crystal & symmetry & case & functional & remark & result & experimental value \\
\hline
MnBr₂·2H₂O & C2/m & - & r²SCAN+U+rVV10 & - & spacing between the uppermost valence band and the next one of like spin 0.07 eV & - \\
WP₂ & Cmc2₁ & ε_biax = +2% in the (100) plane & DFT-HSE06 & - & calculated bandgap energy 0.0 eV & unstrained WP2 (Cmc21): band gap 0 eV (a metal, no gap) \\
AgZn₂AlTe₄ & I4̄2m & - & r²SCAN+rVV10 & - & bulk modulus 51 GPa & - \\
Ba₃MnNb₂O₉ & P3̄m1 & - & r²SCAN+U & - & bulk-to-shear modulus ratio 1.84; longitudinal speed of sound 6.26 km s⁻¹; S-wave velocity VS 3.51 km s⁻¹; mean acoustic wave velocity 3.91 km s⁻¹; Debye temp. 482 K; amorphous limit of the lattice thermal conductivity 1.3 W/m·K & - \\
phenacite-type Zn₂GeO₄ & - & 300 K & DFT-r2SCAN & - & phonon thermal conductivity along the a axis 3.7 W/m·K; κph ∥ b 3.7 W/m·K; c-axis lattice thermal conductivity 7.0 W/m·K & - \\
Na₂FeInO₄ & P2/m & - & r²SCAN+U & - & energy above the hull (EAH) 26 meV per atom; density ρ 5.06 g/cc & - \\
CsCO₂N₆ & P2₁/c & (0 1 0) slab, terminated by O over CsN, from the bulk band edges & DFT-HSE06 & - & surface electron affinity (EA) 2.6 eV & - \\
Ti₂ON₂ & P1 & - & r²SCAN shifted to the HSE06 gap & - & calculated optical absorption onset relative to Eg 0.34 eV; absorption threshold for vertical transitions at α = 10 μm⁻¹ 2.98 eV; direct optical absorption coefficient α at λ = 589 nm 0.16 per μm; ideal PCE at 0.5 μm absorber thickness (direct transitions only) 13.8 % & - \\
Pd₅P₂ & C2/c & - & r²SCAN with the coupling to phonons & - & Sommerfeld constant γ from r2SCAN 7.25 mJ/(mol K²) & - \\
Zr₄Ni & I4/mmm & - & DFT-r2SCAN & metallic, and in good metals electrons carry most of the heat & bulk-to-shear modulus ratio 2.68; longitudinal speed of sound 4.78 km s⁻¹; S-wave velocity VS 2.38 km s⁻¹; mean acoustic wave velocity 2.67 km s⁻¹; Debye temp. 292 K; amorphous limit of the lattice thermal conductivity 0.71 W/m·K & - \\
PbZr₀.₅Ti₀.₅O₃/Ba₀.₅Sr₀.₅Zr₀.₇₅Hf₀.₂₅O₃ interface grown on Ba₀.₅Sr₀.₅Zr₀.₇₅Hf₀.₂₅O₃(001) & - & - & a dielectric-dependent hybrid + spin-orbit coupling & - & hole barrier from PbZr₀.₅Ti₀.₅O₃ into Ba₀.₅Sr₀.₅Zr₀.₇₅Hf₀.₂₅O₃ 1.288 eV; calculated energy gap of PbZr₀.₅Ti₀.₅O₃ 3.070 eV; calculated energy gap of Ba₀.₅Sr₀.₅Zr₀.₇₅Hf₀.₂₅O₃ 5.609 eV & - \\
La₂AlTe & Cmcm & lattice fixed to that of La₂InTe & DFT-HSE06 & without LO-TO splitting & highest phonon wavenumber at q = 0 (without LO–TO splitting) 257 cm^-1 & - \\
CoMoTeO₆ & P2₁2₁2 & - & r²SCAN+U+rVV10 & - & magnetic moment 0.0 μB/atom & - \\
Pd₄AgP & C2/c & - & DFT-r2SCAN & - & interband imaginary permittivity ε″ at 0.5 eV 70; interband imaginary permittivity ε″ at 0.75 eV 41; interband imaginary permittivity ε″ at 1 eV 32; interband imaginary permittivity ε″ at 1.25 eV 24; interband imaginary permittivity ε″ at 1.5 eV 18; interband imaginary permittivity ε″ at 2 eV 16 & - \\
Hg2SiSe4 & I-4 & - & r²SCAN+rVV10 shifted to the HSE06 gap & - & n∞ 2.88; optical dielectric constant 8.31; real refractive index (589 nm) 3.32; optical anisotropy Δn in the long-wavelength limit 0.146; 589 nm birefringence 0.232; absorption threshold for vertical transitions at α = 1 μm⁻¹ 1.76 eV & - \\
Mo₂Al & P3̄m1 & - & DFT-r2SCAN & - & density of states at the Fermi level 0.47 per eV per atom & - \\
AgCuAl2Te4 & I-42m & - & r²SCAN+rVV10 & - & energy above the hull (EAH) 22 meV per atom; E_coh per atom 3.48 eV/atom; density ρ 5.35 g/cc; ΔEf with SOC -0.366 eV/atom & - \\
Li4(OH)3Cl & P21/m & holes & HSE06 + spin-orbit coupling & The holes are so heavy that they may hop rather than move in bands, which the calculation assumes & thermoelectric power (TEP) at 900 K with doping of 1e+18 per cubic centimetre 884 uV/K; thermoelectric power (TEP) at 900 K with doping of 1e+19 per cubic centimetre 686 uV/K; thermoelectric power (TEP) at 900 K with doping of 1e+20 per cubic centimetre 488 uV/K; thermoelectric power (TEP) at 900 K with doping of 1e+21 per cubic centimetre 290 uV/K & - \\
ZrAu4 & I4/m & - & DFT-r2SCAN & - & ⟨V_Bader⟩(Zr) 12.8 Å^3; ⟨V_Bader⟩(Au) 19.3 Å^3 & - \\
I4/mmm Mn2Au(103) on P21/c LaVO4(010) & - & - & r²SCAN+rVV10 & this method failed a lab check: work of separation & W_sep 1.15 J m-2 & - \\
C₁₄H₁₄BrFO & P1 & - & r²SCAN+rVV10 shifted to the HSE06 gap & - & n∞ 1.77; optical dielectric constant 3.12; real refractive index (589 nm) 1.81; optical anisotropy Δn in the long-wavelength limit 0.328; 589 nm birefringence 0.390; Abbe number 21 & - \\
Mn₄SnSb₃ & P6̄m2 & - & DFT-r2SCAN & - & Js 0.98 T; spin polarization at the Fermi level 12 % & - \\
Rb₂KGdI₆ & C2 & - & DFT-HSE06 & - & calculated lowest direct bandgap 4.33 eV; calculated band gap with SOC 3.78 eV & - \\
SrHfV2O8 & P-3m1 & - & DFT-PBEsol & without LO-TO splitting & highest phonon wavenumber at q = 0 (without LO–TO splitting) 974 cm^-1 & - \\